We ran r²SCAN on the barium iridium palladium oxide BaIrPdO6 in P312, #149 (-0.8% (0001) biaxial strain) and found that its lowest q = 0 optical phonon frequency ν_opt (minus sign if imaginary) is 87.40 cm⁻¹. When Fe5NiGa2 intermetallic in I4/mmm, #139 (-3% (100) biaxial strain) is calculated with CHGNet 0.3.0 (machine-learned potential), the lowest q = 0 optical phonon frequency ν_opt (minus sign if imaginary) is -76.71 cm⁻¹. When TiSi2-type RuAl2 (-1% (100) biaxial strain) is calculated with r²SCAN, the lowest q = 0 optical phonon frequency ν_opt (minus sign if imaginary) is 131.4 cm⁻¹. When LaCu2Ni3 intermetallic in P6/mmm, #191 is calculated with LDA, the lowest q = 0 optical phonon frequency ν_opt (minus sign if imaginary) is 51.58 cm⁻¹. When the iron tin germanide Fe6SnGe in P4/mmm, #123 is calculated with r²SCAN, the lowest q = 0 optical phonon frequency ν_opt (minus sign if imaginary) is 123.3 cm⁻¹. When SrPtGe3 in I4mm (+2.4% uniaxial strain along [001]) is calculated with PET-MAD-S 1.6 (machine-learned potential), the lowest q = 0 optical phonon frequency ν_opt (minus sign if imaginary) is 84.51 cm⁻¹. When wurtzite zinc sulphide in P63mc, #186 (+6.75% shear deformation between [1-100] and [0001]) is calculated with PBEsol, the lowest q = 0 optical phonon frequency ν_opt (minus sign if imaginary) is 68.62 cm⁻¹. When Ca6SnSe2S6 in Fm-3m is calculated with r²SCAN, the lowest q = 0 optical phonon frequency ν_opt (minus sign if imaginary) is 91.69 cm⁻¹. We ran rVV10 on KH2I in Pmmn and found that its lowest q = 0 optical phonon frequency ν_opt (minus sign if imaginary) is -208.6 cm⁻¹. We ran PET-OMAD-S (machine-learned potential) on anatase TiO2 in I41/amd (+1.6% uniaxial strain along [001]) and found that its lowest q = 0 optical phonon frequency ν_opt (minus sign if imaginary) is 131.5 cm⁻¹, its mean phonon thermal conductivity κ_ph at a temperature of 300 K is 8.723 W/(m·K), its κ_L perpendicular to c at 300 K is 10.43 W/(m·K), its lattice thermal conductivity parallel to c (300 K) is 5.307 W/(m·K) and its mean κ_lat of the monoisotopic crystal at T = 300 K is 8.747 W/(m·K). In the lab, TiO2 (I41/amd) shows a thermal conductivity of 13.9 W/(m K) (film, 345 nm, in the basal plane, 295 K, beam-offset time-domain thermoreflectance) and a thermal conductivity of 4.3 W/(m K) (film, 345 nm, along c, 295 K, time-domain thermoreflectance). In the lab, TiO2 (anatase, I41/amd) shows a thermal conductivity of 5.7 W/(m K) (300 nm polycrystalline sputtered film, through-thickness, electrical conductivity below 3 S/m, pulsed light heating thermoreflectance). When the rubidium silver bromide RbAgBr2 in P4/nmm, #129 is calculated with r2SCAN+D3(BJ)-ATM, the lowest q = 0 optical phonon frequency ν_opt (minus sign if imaginary) is 22.44 cm⁻¹, the average ε_∞ is 3.234, the static refractive index n(0) averaged over directions is 1.798 and the signed birefringence (n_ε − n_ω) is -0.050. When Sc4TiVNi6 intermetallic in C2/m, #12 (at a pressure of 10 GPa) is calculated with PET-OMAD-S (machine-learned potential), the lowest q = 0 optical phonon frequency ν_opt (minus sign if imaginary) is 63.80 cm⁻¹. We ran modified Tersoff (force field) on 2H-silicon and found that its lowest q = 0 optical phonon frequency ν_opt (minus sign if imaginary) is 184.1 cm⁻¹. When TaSnSe2 in P-6m2 (-1.5% uniaxial strain along [1-100]) is calculated with HSE06, the lowest q = 0 optical phonon frequency ν_opt (minus sign if imaginary) is 32.10 cm⁻¹. We ran r²SCAN on Ta2Si (ditantalum silicide) in I4/mcm, #140 (-1.2% (110) biaxial strain) and found that its lowest q = 0 optical phonon frequency ν_opt (minus sign if imaginary) is 117.0 cm⁻¹. We ran SevenNet-0 (machine-learned potential) on tetragonal AIS (+2% [100] uniaxial strain) and found that its lowest q = 0 optical phonon frequency ν_opt (minus sign if imaginary) is 33.61 cm⁻¹. When the francium cesium tantalum oxide FrCs2TaO4 in I-42m, #121 is calculated with PET-MAD-S 1.6 (machine-learned potential), the lowest q = 0 optical phonon frequency ν_opt (minus sign if imaginary) is -49.25 cm⁻¹. When Ga6N2P3As in P3m1, #156 (+1% (0001) biaxial strain) is calculated with r²SCAN, the lowest q = 0 optical phonon frequency ν_opt (minus sign if imaginary) is 47.12 cm⁻¹. We ran PBE0-1/3 on CaTl2GeSe4 in I-42m, #121 and found that its lowest q = 0 optical phonon frequency ν_opt (minus sign if imaginary) is 25.59 cm⁻¹. We ran HSE06 on La3Zn2Ga intermetallic in P4/mmm, #123 (+0.75% (100) biaxial strain) and found that its lowest q = 0 optical phonon frequency ν_opt (minus sign if imaginary) is 56.44 cm⁻¹. When CdHgSe2 in P3m1 is calculated with SOGGA11, the lowest q = 0 optical phonon frequency ν_opt (minus sign if imaginary) is 24.69 cm⁻¹. We ran PBEsol on MoNi4 intermetallic in R-3m, #166 and found that its lowest q = 0 optical phonon frequency ν_opt (minus sign if imaginary) is 85.06 cm⁻¹. We ran MACE-MPA-0+D3(BJ) (machine-learned potential) on MgTe (magnesium telluride) in R-3m, #166 (+1% (0001) biaxial strain) and found that its lowest q = 0 optical phonon frequency ν_opt (minus sign if imaginary) is 61.94 cm⁻¹. We ran PBEsol on Ag9Cu intermetallic in Pmmm, #47 and found that its lowest q = 0 optical phonon frequency ν_opt (minus sign if imaginary) is 31.83 cm⁻¹. We ran r²SCAN on Cd2Hg4STe5 in P3m1 and found that its lowest q = 0 optical phonon frequency ν_opt (minus sign if imaginary) is 13.66 cm⁻¹. We ran HSE06 on WMo2Mn intermetallic in F-43m, #216 and found that its lowest q = 0 optical phonon frequency ν_opt (minus sign if imaginary) is 141.3 cm⁻¹. We ran r²SCAN on CuIn2AsSe2 in I-4m2 (+1.5% biaxial strain in the (001) plane) (remark: doubtful) and found that its lowest q = 0 optical phonon frequency ν_opt (minus sign if imaginary) is 46.46 cm⁻¹. We ran PET-MAD-S 1.6 (machine-learned potential) on In5GaN6 in C222 and found that its lowest q = 0 optical phonon frequency ν_opt (minus sign if imaginary) is 107.4 cm⁻¹, its mean phonon thermal conductivity κ_ph at a temperature of 300 K is 61.29 W/(m·K) and its mean κ_lat of the monoisotopic crystal at T = 300 K is 62.05 W/(m·K). When the scandium indium selenide Sc2InSe in R-3m, #166 is calculated with SevenNet-0 (machine-learned potential) (remark: doubtful: it relaxed to a cell whose proportions differ from the given one's by over 8%), the lowest q = 0 optical phonon frequency ν_opt (minus sign if imaginary) is 85.07 cm⁻¹. We ran HISS on NaO3 in P21 (at 20 GPa) (remark: doubtful: the cell's symmetry or starting geometry may have kept it from a lower structure) and found that its lowest q = 0 optical phonon frequency ν_opt (minus sign if imaginary) is 85.38 cm⁻¹. When VMoC2 in R3m is calculated with PBEsol, the lowest q = 0 optical phonon frequency ν_opt (minus sign if imaginary) is 225.5 cm⁻¹, the ab-plane electron-phonon resistivity at 300 K is 23.77 μΩ-cm, the phonon resistivity ρ_ph parallel to c at T = 300 K is 15.59 μΩ-cm, the electron-phonon coupling strength λ is 0.444 and the electron mean free path λ (300 K) is 5.463 nm. We ran MACE-MPA-0 (machine-learned potential) on D03 Fe3Ge (uniaxial [111] strain of +2.4%, laterally clamped) and found that its lowest q = 0 optical phonon frequency ν_opt (minus sign if imaginary) is 176.8 cm⁻¹.